Mg3Pt2Y (space group Pmc2_1) by r²SCAN → Bader volume averaged over Y sites 15.7 Å³, Bader volume averaged over Mg sites 6.8 Å³, Bader volume averaged over Pt sites 41.5 Å³
Cs2Th2S5 (space group Cmce) by HSE → calculated smallest direct gap 1.98 eV
C12H10Br2O3 (space group P-1) by r²SCAN+rVV10 → bromine 4p occupation number per atom 5.0, Br 4p-band center vs. VBM (occupied states) -2.13 eV
Sc5Co2 (space group C2/c) by r²SCAN → bulk modulus 75 GPa
GeNi5Ti (space group P4/mmm) by r²SCAN → Bader volume averaged over Ti sites 8.9 Å³, Bader volume averaged over Ni sites 12.4 Å³, Bader volume averaged over Ge sites 13.9 Å³
silver indium telluride (space group I-42m), +0.5% isotropic strain within the (110) plane by vdW-DF-cx → calculated E_g 0.95 eV [expt.: unstrained AgInTe2 (I-42d): band gap 0.95 eV (photoconductivity)]
AgBaISe (space group R-3m) by r²SCAN+rVV10 → convex hull distance ΔE_hull 81 meV atom⁻¹, atomization energy per atom 3.75 eV atom⁻¹, crystal density 5.45 g/cm3, spin-orbit-corrected formation energy per atom -1.352 eV atom⁻¹
Nb9O21(PO4) (space group I-4), (120) surface, ending in O over O, O, O and O by r²SCAN → E_vac − E_F 6.46 eV
CCsO5Pu (space group P6_3/mmc) by r²SCAN → convex hull distance ΔE_hull 0.0 meV atom⁻¹, atomization energy per atom 5.68 eV atom⁻¹, crystal density 5.73 g/cm3, spin-orbit-corrected formation energy per atom -2.479 eV atom⁻¹
L10 FeNi (space group P4/mmm) by r²SCAN → wavelength of the reflectance dip 410 nm, dip reflectance 52 %
zircon lutetium orthovanadate, substitutional silver on the lutetium site (Ag_{Lu}), 1 out of 6 by optB86b-vdW+U (remark: doubtful: the moment doesn't fit the electron count, so bands are partly filled on this k-mesh) → net spin magnetization integrated over the cell 1.862 μ_B, maximum spin magnetic moment on a single atom 0.516 μ_B
chalcopyrite LiInTe2 (space group I-42d) by r²SCAN+rVV10 → calculated E_g 1.93 eV [expt.: band gap 1.5 eV (tetragonal, direct)]
vanadium disulfide (space group R-3m), at the lattice parameters of NbS2 by rVV10 → min. optical phonon freq. at Γ (imag. as negative) -109.1 cm⁻¹
Al2H2Sr (space group P-3m1), positive charge carriers (holes) by r²SCAN with spin–orbit coupling (remark: The undoped crystal's own electrons and holes change the coefficient by 10 μV/K or more up to 10²⁰ per cm³ at 300 K, up to 10²⁰ at 600 K and up to 10²⁰ at 900 K, and the second set's often at heavier doping and lower temperature too. Those values, of which some even have their sign reversed, hang on the overlap, and on giving electrons and holes the same relaxation time. r2SCAN can close a real gap. HSE06 gives these bands no gap) → peak thermoelectric power factor per relaxation time at 300 K 2.1 ×10¹⁰ W/(m K² s), peak thermoelectric power factor per relaxation time at 600 K 8.0 ×10¹⁰ W/(m K² s), peak thermoelectric power factor per relaxation time at 900 K 16 ×10¹⁰ W/(m K² s)
triniobium octabromide (space group P-3m1), freestanding sheet, thickness 1 layer by MGGAC → DOS near E_F (about ±0.2 eV) 0.507 states/eV per atom
Fe12Ti (space group I4/mmm) by r²SCAN (remark: metallic, and in good metals electrons carry most of the heat) → bulk modulus divided by modulus of rigidity 2.26, P-wave velocity V_P 5.82 km s⁻¹, shear sound velocity 3.07 km s⁻¹, average elastic wave velocity v_m 3.43 km s⁻¹, Debye characteristic temperature 439 K, κ_min 1.2 W/(m K)
Hf2V3Ni (space group R-3m) by PBEsol with spin–orbit coupling → phonon cutoff energy 39 meV
CsI (space group Fm-3m), electrons by r²SCAN with spin–orbit coupling → S at carrier concentration 1e+18 cm⁻³ and T = 300 K -360 uV/K, S at carrier concentration 1e+19 cm⁻³ and T = 300 K -175 uV/K, S at carrier concentration 1e+20 cm⁻³ and T = 300 K -73 uV/K, S at carrier concentration 1e+21 cm⁻³ and T = 300 K -40 uV/K
CuP10 (space group P-1) by r²SCAN+rVV10 → crystal density 2.79 g/cm3, decomposition energy (negative if stable) -8 meV atom⁻¹, atomization energy per atom 3.67 eV atom⁻¹
ClHIU (space group R3m) by r²SCAN+rVV10 → unsigned on-site spin magnetic moment (U, w/ SOC) 2.21 μ_B
wolframite-type scandium tantalate (space group P2/c), electrons as charge carriers by HSE06 with spin–orbit coupling → peak thermoelectric power factor per relaxation time at 300 K 29 ×10¹⁰ W/(m K² s), peak thermoelectric power factor per relaxation time at 600 K 41 ×10¹⁰ W/(m K² s), peak thermoelectric power factor per relaxation time at 900 K 41 ×10¹⁰ W/(m K² s)
F2MnNiO2 (space group P2/c) by r²SCAN+U → shortest Mn–O bond length 1.81 Å, shortest Ni–O bond length 1.97 Å, shortest Mn–F bond length 1.98 Å
ScSrTe4Y (space group P2/m) by r²SCAN with spin–orbit coupling (remark: The undoped crystal's own electrons and holes change the coefficient by 10 μV/K or more up to 10¹⁸ per cm³ at 600 K and up to 10¹⁹ at 900 K, and the second set's often at heavier doping and lower temperature too. Those values hang on the gap, and on giving electrons and holes the same relaxation time. r2SCAN usually makes a gap too narrow. HSE06 gives these bands a gap of 0.73 eV) → intrinsic conductivity normalised by the relaxation time τ at 300 K 0.00078 ×10¹⁸ per Ω m s, intrinsic conductivity normalised by the relaxation time τ at 600 K 0.092 ×10¹⁸ per Ω m s, intrinsic conductivity normalised by the relaxation time τ at 900 K 0.59 ×10¹⁸ per Ω m s
HfZrTi2Te8 (space group P2/m), 1 + 1 superlattice by LDA (remark: doubtful: it includes the strain energy of another functional's geometry) → heat of formation -0.76 eV atom⁻¹